Simulation summary

When TbSb3S6 (No. 11) is calculated with r²SCAN+rVV10 shifted to the HSE06 gap (remark: 4f levels left out), the calculated absorption onset relative to the band gap is 0.48 eV, the absorption threshold for vertical transitions at α = 10 μm⁻¹ is 2.61 eV, the coefficient of direct absorption for 589 nm light is 1.7 per μm and the maximum theoretical PV efficiency for a 0.5-micrometer-thick absorber (direct absorption only) is 19.4 %.

When Ho4Ba3O9(10-11) surface (No. 155) (terminated by O over O and Ba) is calculated with DFT-r2SCAN, the γ_surf is 1.34 J m-2.

We ran r²SCAN+rVV10 shifted to the HSE06 gap on K2SrAsS4 (P1) and found that its calculated absorption onset relative to the band gap is 0.06 eV, its absorption threshold for vertical transitions at α = 10 μm⁻¹ is 3.64 eV, its coefficient of direct absorption for 589 nm light is 0.00 per μm and its maximum theoretical PV efficiency for a 0.5-micrometer-thick absorber (direct absorption only) is 8.5 %.

We ran optPBE-vdW on ZrPtGe (P63mc) and found that its calculated bandgap energy is 0.00 eV.

When Pd5MgP4 (No. 127) is calculated with r²SCAN+rVV10, the volume is 15.4 Å³ per atom.

We ran DFT-r2SCAN on PdIrCo (No. 59) and found that its avg. Im ε_inter for λ from 800 to 2500 nm is 78.

When Al3Mo (No. 12) is calculated with DFT-r2SCAN, the incompressibility is 148 GPa.

We ran DFT-r2SCAN on ordered CaPd2Ge1.5Si0.5 (No. 115) and found that its palladium 4d occupation number per atom is 9.3, its occupied Pd 4d band centre relative to EF is -3.82 eV, its germanium 4s occupation number per atom is 1.5, its occupied Ge 4s band centre relative to EF is -8.92 eV, its germanium 4p occupation number per atom is 3.1 and its occupied Ge 4p band centre relative to EF is -3.26 eV.

We ran DFT-r2SCAN on Cu2SrAs2 (No. 129) and found that its ε2^inter(0.5 eV) is 49, its ε2^inter(0.75 eV) is 27, its ε2^inter(1 eV) is 13, its ε2^inter(1.25 eV) is 6.0, its ε2^inter(1.5 eV) is 4.3 and its ε2^inter(2 eV) is 3.5.

We ran DFT-r2SCAN on LiYSSe (R3m) and found that its static dielectric constant ε0 is 18.4.

We ran DFT-HSE06 on Sr2MnRuO6 (I4/m) and found that its calculated minimum direct energy gap is 0.91 eV.

We ran DFT-r2SCAN on Sc3Ru (Immm) and found that its ε′(633 nm) is 4.9 and its imaginary relative permittivity (2nk) at 633 nm is 16.

We ran DFT-r2SCAN on BiB2O4F (No. 145) (T = 300 K) and found that its cutoff frequency for 50% of the phonon heat transport is 43 cm-1 and its cutoff frequency for 90% of the phonon heat transport is 344 cm-1.

We ran r²SCAN with HSE06 band edges on W vacancy in ScWN3 (P21/m) (in equilibrium with the phases into which the crystal would decompose) (remark: further charges may be stable) and found that its formation energy (EF = Eg/2) is 3.58 eV.

We ran GFN1-xTB (tight binding) on W3MoS5Se3 (P3m1) (+0.8% uniaxial strain along [11-20]) (remark: doubtful: it relaxed to a cell whose proportions differ from the given one's by over 8%) and found that its energy difference ΔE with respect to the unstrained lattice is 0.617 meV per atom and its uniaxial stress (+ tensile, − compressive) is 1.359 GPa.

We ran DFT-HSE06 on the W_i defect in 2H-WS2 (No. 194) and found that its trap level Et − Ev (+3/+2) is 0.18 eV, its trap depth Ec − Et (+3/+2) is 1.41 eV, its trap level Et − Ev (+2/+1) is 0.76 eV, its trap depth Ec − Et (+2/+1) is 0.83 eV, its trap level Et − Ev (+1/0) is 1.14 eV and its trap depth Ec − Et (+1/0) is 0.44 eV.

We ran r²SCAN with spin–orbit coupling on ordered Sn0.8Ge0.2Se (No. 79) (remark: The undoped crystal's own electrons and holes change the coefficient by 10 μV/K or more up to 10¹⁹ per cm³ at 600 K and up to 10²⁰ at 900 K, and the second set's often at heavier doping and lower temperature too. Those values hang on the gap, and on giving electrons and holes the same relaxation time. r2SCAN usually makes a gap too narrow. HSE06 gives these bands a gap of 0.34 eV) and found that its Sa (undoped, 300 K) is -61 μV K⁻¹, its Sa (undoped, 600 K) is -8 μV K⁻¹, its Sa (undoped, 900 K) is 21 μV K⁻¹, its intrinsic Seebeck coefficient along the c axis at room temperature is -96 μV K⁻¹, its intrinsic Seebeck coefficient along the c axis at 600 K is -86 μV K⁻¹ and its intrinsic Seebeck coefficient along the c axis at 900 K is -65 μV K⁻¹.

We ran r²SCAN+U on Sr2CuO6H6 (No. 14) and found that its Weiss temperature is -0.69 K.

When CuHg2ScTe4 (Cm) is calculated with HISS, the calculated lowest direct band-gap energy E_dir is 1.422 eV and the harmonic mean of the directional hole effective masses is 0.312 m0.

When KCuSbBr6 (C2) is calculated with r²SCAN+rVV10, the absolute value of the spin moment μS at the Cu site (SOC included) is 0.51 μ_B.

When Ag3(CO3)2 (P-1) is calculated with r²SCAN+rVV10, the silver 4d occupation number per atom is 9.7, the DOS-weighted average of E − E_VBM over occupied Ag 4d states is -2.97 eV, the carbon 2p occupation number per atom is 1.4, the DOS-weighted average of E − E_VBM over occupied C 2p states is -7.24 eV, the oxygen 2p occupation number per atom is 4.7 and the DOS-weighted average of E − E_VBM over occupied O 2p states is -4.61 eV.

When Nb vacancy in Ba4Nb2TeO12 (R3m) (site 3a at 0 0 0.29) is calculated with r²SCAN with HSE06 band edges, the trap depth Ec − Et (+1/0) is 3.75 eV.

When Tl2Cu3CrF12 (C2/m) is calculated with r²SCAN+U, the net magnetization is 0.043 T.

We ran DFT-r2SCAN on MnGaAl (Amm2) and found that its shear modulus μ is 66 GPa and its modulus of elasticity in tension is 160 GPa.

We ran DFT-r2SCAN on Al2Mn2Sb (No. 12) and found that its net magnetic moment μ is 0.00 μ_B/atom.

When NaNdSeS (R3m) is calculated with r²SCAN+rVV10, the conduction-band density-of-states effective mass is 1.3 m0, the effective density of states in the conduction band at room temperature is 3.6e+19 per cm³, the gap to the next-higher conduction band is 2.47 eV, the effective mass (holes) is 1.2 m0, the hole density-of-states effective mass is 2.1 m0 and the valence-band effective DOS at room temperature is 7.6e+19 per cm³.

We ran DFT-HSE06 on interstitial Zn in amorphous SiO2 (remark: this method missed its lab check; a learned potential made the glass; HSE06 spreads holes too much in silica) and found that its std. dev. over sites, vertical level vs. VBM, +2 → +1 is 0.46 eV, its std. dev. over sites, vertical level vs. VBM, +1 → +2 is 0.31 eV, its std. dev. over sites, vertical level vs. VBM, +1 → 0 is 0.20 eV and its std. dev. over sites, vertical level vs. VBM, 0 → +1 is 0.36 eV.

When ReB2 (No. 166) is calculated with DFT-r2SCAN, the incompressibility is 347 GPa. As measured, ReB2 (P63/mmc) has a bulk modulus of 334 GPa.

We ran PBEsol ΔSCF, scaled to measurement on KGdI4 (P-1) and found that its estimated lowest 4f→5d absorption energy of Ce³⁺ is 3.37 eV.

We ran HSE12 on Ag3PdLa4 (No. 123) and found that its density of states within about 0.4 eV of the Fermi energy is 0.655 states/eV per atom.

We ran DFT-r2SCAN on IrGe (P213) (remark: without LO-TO splitting) and found that its top zone-centre optical mode is 221 cm-1.

We ran r²SCAN with spin–orbit coupling on positive charge carriers (holes) in Mo2MgO7 (No. 14) (remark: The holes are so heavy that they may hop rather than move in bands, which the calculation assumes) and found that its peak relaxation-time-normalized power factor at room temperature is 4.6 ×10¹⁰ W/(m K² s), its peak relaxation-time-normalized power factor at 600 K is 5.3 ×10¹⁰ W/(m K² s) and its peak relaxation-time-normalized power factor at 900 K is 5.5 ×10¹⁰ W/(m K² s).